Computed values

* full-Heusler MnNi2Sb: r2SCAN average volume per atom 13.7 A^3/atom; vs lab value: volume 13.50 Å³/atom (diffraction)
* monoclinic Ta2VScO8 (P2), -3% biaxial strain in the (001) plane: PBEsol average volume per atom 10.8 A^3/atom
* monoclinic Ni2VSi (P21/m): MS2 average volume per atom 11.3 A^3/atom
* tetragonal PtPd2Sc3 (P4/mmm): r2SCAN average volume per atom 17.8 A^3/atom
* MoAu6Al (P4/mmm): HISS (remark: not the ground state; doubtful) average volume per atom 17.4 A^3/atom
* rhombohedral Ti2PS2 (R-3m): r2SCAN+rVV10 average volume per atom 17.7 A^3/atom
* 2-MnP4 (P-1): r2SCAN average volume per atom 14.5 A^3/atom; vs lab value: volume 14.61 Å³/atom (diffraction)
* tetragonal AgZn2Au (P4/mmm): LDA average volume per atom 14.7 A^3/atom; vs lab value: AgZn2Au (Fm-3m): volume 15.60 Å³/atom (diffraction)
* monoclinic Ni8Fe3 (C2/m): r2SCAN average volume per atom 10.9 A^3/atom
* YAlO3 (Pnma): r2SCAN average volume per atom 10.2 A^3/atom; vs lab value: YAlO3 (P63/mmc): volume 12.34 Å³/atom (diffraction)
* cubic SnPt4Ca (F-43m): r2SCAN average volume per atom 18.4 A^3/atom
* orthorhombic Zr2HfN (Cmc21), -3% biaxial strain in the (010) plane: PBEsol average volume per atom 16.7 A^3/atom
* cubic Zr3As4 (I-43d): r2SCAN average volume per atom 19.5 A^3/atom
* cubic Mn7Y4Ge6 (Im-3m): r2SCAN average volume per atom 18.2 A^3/atom
* monoclinic GaBaH4I (C2/m): r2SCAN average volume per atom 20.2 A^3/atom
* hexagonal NbLiS2 (P-6m2): PBEsol average volume per atom 15.8 A^3/atom; vs lab value: NbLiS2 (P63/mmc): volume 15.49 Å³/atom (diffraction)
* ZrSeS (P2/m): r2SCAN+D3(BJ) average volume per atom 24.2 A^3/atom
* tetragonal Sn3Ti2O10 (P-421m): r2SCAN average volume per atom 11.4 A^3/atom
* rhombohedral MgCN2 (magnesium cyanamide) (R-3m): r2SCAN average volume per atom 10.9 A^3/atom
* cubic sodium niobate, at 2 GPa: r2SCAN+D3(BJ) average volume per atom 12.1 A^3/atom; vs lab value: NaNbO3 (Pm-3m) at ambient pressure: volume 12.24 Å³/atom (diffraction)
* orthorhombic ScSbGa2O6 (Pcc2): HSE06 average volume per atom 12.7 A^3/atom
* Ca4Zr3TaV8O32 (I-42m): r2SCAN average volume per atom 12.4 A^3/atom
* orthorhombic BeV2Si3 (C2221): r2SCAN average volume per atom 12.1 A^3/atom
* hexagonal Sn2AgIrMg4 (P-6m2): PBEsol average volume per atom 19.9 A^3/atom